First-principles data

## Be9S11 (C2, no. 5), temperature: 300
Boltzmann equation in PET-MAD, on a structure that the potential relaxed and DFT didn't results
directionally averaged lattice contribution to the thermal conductivity at 300 K (MLFF + BTE): 29.44 W/(m K)
lattice thermal conductivity (LTC) along the highest-LTC direction, MLFF-based BTE, 300 K: 34.95 W/(m K)
smallest principal value of the MLIP-based BTE lattice thermal conductivity tensor at 300 K: 19.71 W/(m K)
MLIP-based Boltzmann-transport lattice thermal conductivity anisotropy (highest/lowest direction) at 300 K: 1.77
average isotopically pure lattice thermal conductivity at 300 K (BTE, machine-learning potential): 30.56 W/(m K)
mean frequency-normalised phonon linewidth at 300 K from MLIP-based Boltzmann transport: 0.51 %

## CuAu-I ordered InGaAs2 (P-4m2)
r2SCAN+SOC results
remark: The undoped crystal's own electrons and holes change the coefficient by 10 μV/K or more up to 10¹⁸ per cm³ at 600 K and up to 10¹⁹ at 900 K, and the second set's often at heavier doping and lower temperature too. Those values, of which some even have their sign reversed, hang on the gap, and on giving electrons and holes the same relaxation time. r2SCAN usually makes a gap too narrow. HSE06 gives these bands a gap of 0.59 eV
intrinsic Seebeck coefficient along the a axis at 300 K: -384 μV K⁻¹
intrinsic Seebeck coefficient along the a axis at 600 K: -198 μV K⁻¹
intrinsic Seebeck coefficient along the a axis at 900 K: -136 μV K⁻¹
intrinsic Seebeck coefficient along the c axis at 300 K: -404 μV K⁻¹
intrinsic Seebeck coefficient along the c axis at 600 K: -199 μV K⁻¹
intrinsic Seebeck coefficient along the c axis at 900 K: -134 μV K⁻¹

## Cu3LiS2 (Ibam, no. 72)
HSE06 results
calculated E_gap: 2.15 eV

## AgBa4Pd3 (Pmm2, no. 25)
r2SCAN results
single-crystal elastic constant C44: 17.7 GPa
single-crystal elastic constant C55: 13.1 GPa
single-crystal elastic constant C66: 16.4 GPa

## Cs2InO3Rb (C2/m, no. 12)
r2SCAN+rVV10 results
electric field gradient Vzz at Rb: -6.83 ×10²¹ V/m²
ηQ(Rb): 0.32
Rb quadrupolar coupling magnitude: 22.1 MHz
position of the highest-frequency peak in the rubidium NQR spectrum: 11.2 MHz
electric field gradient Vzz at In: 15.0 ×10²¹ V/m²
ηQ(In): 0.07

## BaBi2Te4 (Cmcm, no. 63)
r2SCAN+rVV10 results
mean atoms-in-molecules (AIM) charge on Ba: 1.41 e
mean atoms-in-molecules (AIM) charge on Bi: 0.87 e
mean atoms-in-molecules (AIM) charge on Te: -0.79 e

## lanthanum tritelluride (Cmcm, no. 63)
LAK results
unit-cell parameter a: 4.505 Å
cell length b: 27.965 Å
cell length c: 4.467 Å
measured: a = 4.392, b = 26.245, c = 4.417 Å (powder XRD, on the paper's own axes)

## Cu2Ga2MgSr (P-3m1, no. 164)
HSE06 results
lowest optical phonon frequency at Γ (imaginary shown as negative): 84.62 cm-1

## LiGaHfBr6 (P-31c)
r2SCAN+rVV10 shifted to the HSE06 gap results
direct optical absorption onset E_onset at 1 μm⁻¹: 3.19 eV
calculated onset energy in excess of the band gap Eg: 0.40 eV
direct optical absorption onset E_onset at 10 μm⁻¹: 3.35 eV
absorption coefficient at 589 nm from direct transitions: 0.00 per μm
ideal PCE at 0.5 μm absorber thickness (direct transitions only): 2.6 %

## LiFeAlH6 (R3)
r2SCAN results
mean ΔE for complete H2 loss: 0.51 eV per molecule
maximum mass loss as H2: 6.31 %

## 2H beta-gallium selenide, +1.5% uniaxial strain parallel to [1-100]
rVV10 results
lowest optical phonon frequency at Γ (imaginary shown as negative): 17.12 cm-1

## CdTe (F-43m), Mn migration by the interstitial mechanism, zinc-blende, charge +2, unpaired electrons: 5
HSE06 results
remark: The lowest form's or the saddle's largest moves, in the smaller cell and then in HSE06, add up to over 0.8 Å, so HSE06's value is less sure
energy barrier for three-dimensional migration: 0.61 eV

## AsO4Pd (110) (I41md, no. 109), 9.2-Å-thick slab
HSE06 results
surface IP: 8.03 eV

## C7HfNb2Ta4 (C2/m, no. 12), neutral point defect Ta_Nb, 28-atom supercell
r2SCAN-L results
DOS near EF (about ±0.4 eV): 0.308 states/eV per atom

## As2LaLi3 (P-3m1, no. 164), at T = 300 K
r2SCAN results
ω at 50% κph accumulation: 57 cm-1
ω at 90% κph accumulation: 128 cm-1

## CaNi4O8 (R-3m, no. 166), ε_biax = +0.5% in the (0001) plane
PBEsol results
DOS near EF (about ±0.4 eV): 0.604 states/eV per atom
spin polarization ratio near the Fermi energy: 31.02 %
highest spin magnetic moment among all atomic sites: 1.263 μ_B
elastic strain energy: 0.460 meV/atom
average in-plane normal stress (+ tensile, − compressive): 1.437 GPa

## CuGaZn2 (Pmm2, no. 25)
optB88-vdW results
cell volume per atom: 14.7 Å³/atom

## Co2O4PdSi (Fmm2, no. 42)
r2SCANh results
net magnetization: 0.75 μ_B/atom

## Cl2HK (I4/mcm, no. 140)
SevenNet-0 (machine-learned potential) results
elastic tensor component C44: 3.84 GPa
νH: 0.280
polycrystalline longitudinal sound velocity: 3.432 km/s
transverse sound velocity vt of the polycrystalline aggregate: 1.899 km/s
Debye temperature from elastic constants: 217.9 K

## C3Sc4 (I-43d, no. 220), point defect Hf_Sc
HSE06 results
remark: further charges may be stable
charge-state transition level (0/+) referenced to the VBM: 1.01 eV
donor ionization energy (0/+): 0.00 eV

## SrMnF4 (I41/a)
HSE06 results
calculated min. direct gap: 5.85 eV

## YNiCdSi2 (I-4m2)
MACE-MPA-0 (machine-learned potential) results
bulk modulus K: 103 GPa

## InMg3Zn (C2/m, no. 12), neutral point defect v_Mg (next to 1 In, 7 Mg and 5 Zn), 30-atom supercell
PBEsol results
DOS near EF (about ±0.4 eV): 0.377 states/eV per atom

## Ga2MnRh (P4/mmm, no. 123)
r2SCAN results
interband ε2 at 0.5 eV: 80
interband ε2 at 0.75 eV: 84
interband ε2 at 1 eV: 45
interband ε2 at 1.25 eV: 29
interband ε2 at 1.5 eV: 23
interband ε2 at 2 eV: 20

## K2Na3TlI6 (C2/m)
r2SCAN+rVV10 results
Na–I nearest-neighbor distance: 3.22 Å
K–I nearest-neighbor distance: 3.46 Å
Tl–I nearest-neighbor distance: 3.47 Å

## AlNi7P2 (I4/mmm, no. 139)
r2SCAN results
real part of the relative permittivity at 633 nm: -7.3
imaginary part of the relative permittivity at 633 nm: 19

## GeS3SeZr (Cmc21, no. 36)
r2SCAN+rVV10 results
E_exfol: 20.7 meV Å⁻²
exfoliation energy: 65 meV/atom
ionization potential of the 2D sheet: 5.56 eV
single-layer electron affinity: 4.37 eV

## Br6CrSb (C2, no. 5)
HSE06 results
calculated min. direct gap: 2.33 eV
calculated energy gap including spin-orbit interaction: 2.20 eV

## CaAl2SnO6 (R3)
r2SCAN results
static εr: 11.9

## Sc6SiSn2 (P-62m, no. 189)
r2SCAN results
ΔHf: -0.68 eV atom⁻¹

## barium iridate (P63mc, no. 186)
mBEEF results
remark: doubtful: it includes the strain energy of another functional's geometry
ΔHf: -1.80 eV atom⁻¹

## potassium tetratitanate (C2/m, no. 12)
r2SCAN results
maximum phonon wavenumber: 955 cm-1
frequency of the uppermost LO branch as q → 0: 955 cm-1
average phonon frequency ⟨ω⟩: 363 cm-1
θD (from mean phonon frequency): 696 K
largest phonon DOS gap: 0 cm-1
E_ZPE: 67.5 meV/atom